Simulation summary

With PET-OMat-S (machine-learned potential), we obtain for In (Pm-3n) a volume of 28 Å³ per atom. In the lab, In (I4/mmm) shows a volume of 25.49 Å³/atom (diffraction).

With r2SCAN+rVV10, we obtain for LiAgPuCl6 (P-31c) a site moments (Ag) of -0.03 μB and a site moments (Pu) of 3.90 μB.

With r2SCAN+SOC, we obtain for Al2Ca3Ge2 (Immm) (remark: The undoped crystal's own electrons and holes change the coefficient by 10 μV/K or more up to 10²¹ per cm³ at 300 K, up to 10²¹ at 600 K and up to 10²¹ at 900 K, and the second set's often at heavier doping and lower temperature too. Those values, of which some even have their sign reversed, hang on the overlap, and on giving electrons and holes the same relaxation time. r2SCAN can close a real gap. HSE06 gives these bands no gap) a undoped Seebeck coefficient (300 K) of 0 μV/K, a undoped Seebeck coefficient (600 K) of -2 μV/K and a undoped Seebeck coefficient (900 K) of -4 μV/K.

With r2SCAN, we obtain for CaLaNi4Sn2 (P-6m2) a reflectance (450 nm) of 43 %, a reflectance (550 nm) of 47 %, a reflectance (633 nm) of 48 % and a reflectance (650 nm) of 49 %.

With r2SCAN, we obtain for Ca3Ga2Ge2 (Immm) a quadrupole coupling size (Ge) of 18.7 MHz and a highest NQR line (Ge) of 3.06 MHz.

Calculations on SrSc2IrO6 (Pmc21) with r2SCAN yield a largest atomic moment of 0.28 μB, a magnetisation of 0.00 T and a size of the spin polarisation at Fermi level of 21 %.

Calculations on O8Rb8Rh3 (C2/m) with r2SCAN+rVV10 yield a net moment of 0.1 μB per atom.

With r2SCAN, we obtain for Ba2ScGaO5 (Imma) (at 600 K) a frequency below which heat is carried (50%) of 58 cm-1 and a frequency below which heat is carried (90%) of 360 cm-1.

With HSE06, we obtain for Ca vacancy in aragonite CaCO3 (Pnma) (remark: further charges may be stable) a transition level above valence band (-1/-2) of 1.14 eV and a transition level below conduction band (-1/-2) of 5.08 eV.

With r2SCAN, we obtain for Au4Ga3SbSr2 (P-4m2) an energy of formation of -0.6 eV per atom.

Calculations on Cd2IP3 (C2/c) with r2SCAN yield a largest Pockels coefficient of 0.00 pm/V, a largest n3r of 0.00 pm/V and a largest n3r over the permittivity along the field of 0.00 pm/V.

Calculations on S5Sb3Tl (P21/c) with r2SCAN+rVV10 yield a distance to the next valence band of 0.00 eV.

With r2SCAN, we obtain for Cr2W (Fd-3m) a states at the Fermi level of 1.34 per eV per atom.

With r2SCAN, we obtain for CaPd2Au3 (P6/mmm) an interband ε2 (0.5 eV) of 18, an interband ε2 (0.75 eV) of 33, an interband ε2 (1 eV) of 18, an interband ε2 (1.25 eV) of 26, an interband ε2 (1.5 eV) of 26 and an interband ε2 (2 eV) of 14.

Calculations on CEu2I3LiN2 (Fd-3m) with r2SCAN shifted to the HSE06 gap yield an onset of direct absorption at 10 per μm of 3.79 eV, a direct absorption at 589 nm of 0.00 per μm and an efficiency of an ideal solar cell 0.5 μm thick by direct absorption of 2.2 %.

Calculations on Ir2PdZn3Zr3 (P-62m) with r2SCAN yield a states at Fermi level with spin-orbit coupling of 0.57 per eV per atom.

Calculations on TiNb3 (P4/nmm) with PET-MAD-S 1.6 (machine-learned potential) yield a lowest optical phonon at the zone centre (negative if imaginary) of 37.79 cm⁻¹.

With r2SCAN+rVV10, we obtain for La3MgBi5 (P63/mcm) a net moment of 0.0 μB per atom.

With r2SCAN, we obtain for OsV (Pm-3m) an energy of formation of -0.3 eV per atom.

Calculations on n-type carriers in CuInSTe (Cc) with r2SCAN+SOC (remark: The undoped crystal's own electrons and holes change the coefficient by 10 μV/K or more up to 10¹⁸ per cm³ at 600 K and up to 10¹⁸ at 900 K, and the second set's often at heavier doping and lower temperature too. Those values hang on the gap, and on giving electrons and holes the same relaxation time. r2SCAN usually makes a gap too narrow. HSE06 gives these bands a gap of 1.00 eV) yield a highest power factor over relaxation time (with a coefficient of at least 100 microvolt per K, 300 K) of 1.1 ×10¹⁰ W/(m K² s) and a highest power factor over relaxation time (with a coefficient of at least 100 microvolt per K, 600 K) of 3.0 ×10¹⁰ W/(m K² s).

Calculations on BiLa3LuSb3 (Amm2) (+0.75% isotropic strain within the (001) plane) with PET-OMAD-S (machine-learned potential) (remark: doubtful: it relaxed to a cell whose proportions differ from the given one's by over 8%) yield a volume of 33 Å³ per atom.

Calculations on Ga4O8Sn (C2/m) (evaluated at temperature T = 300 K) with r2SCAN yield a cubic forces at classical thermal displacements percent of harmonic of 14, a four phonon percent of heat carrying phonons scattering of 5 and a tunnelling percent of conductivity of 2.

Calculations on Ni4Pt2Ga (P1) with r2SCAN yield a states at Fermi level with spin-orbit coupling of 0.80 per eV per atom.

With r2SCAN, we obtain for MoW2 (Cmcm) (+2.4% isotropic strain within the (001) plane) a longest distance from Mo to its first shell of neighbours of 2.808 Å and a strain normal to the (001) plane of -2.008 %.

Calculations on BMg2Pd6 (P4/mmm) with r2SCAN yield a states at the Fermi level per eV per atom of its element (Pd 4d) of 0.17 and a states at the Fermi level per eV per atom of its element (B 2p) of 0.20.

With HSE06, we obtain for Br8Na3Tl3V (R-3m) a calculated least direct gap of 3.09 eV and a calculated band gap with spin-orbit coupling of 2.81 eV.

With r2SCAN, we obtain for V4CN (P21/c) a resistivity times mean free path along worst axis of 12.7 ×10⁻¹⁶ Ω m².

With r2SCAN+rVV10, we obtain for GeSe5Sn4 (Pnma) a shear modulus of 20 GPa and a Young's modulus of 49 GPa.

With HISS, we obtain for CsRbHOCl (P1) (+1.5% biaxial strain in the (001) plane, other dimensions held) (remark: doubtful: the cell may not be fully relaxed; without LO-TO splitting) a top optical phonon of 3953 cm⁻¹.

Calculations on Ca9MnO8(AsO4)2 (R-3m) with r2SCAN+U+rVV10 yield a density of 3.58 g/cm³ and an energy above competing phases of -2 meV/atom.

Calculations on P-3m1 CaCd2Sb2(0001) on Fd-3m Ge(111) with r2SCAN+rVV10 with HSE06 band edges yield a valence offset (film less substrate) of 0.0969 eV and a conduction offset (film less substrate) of 0.00516 eV.

Calculations on CaLaPdAu (F-43m) with r2SCAN yield a states at Fermi level with spin-orbit coupling of 0.58 per eV per atom.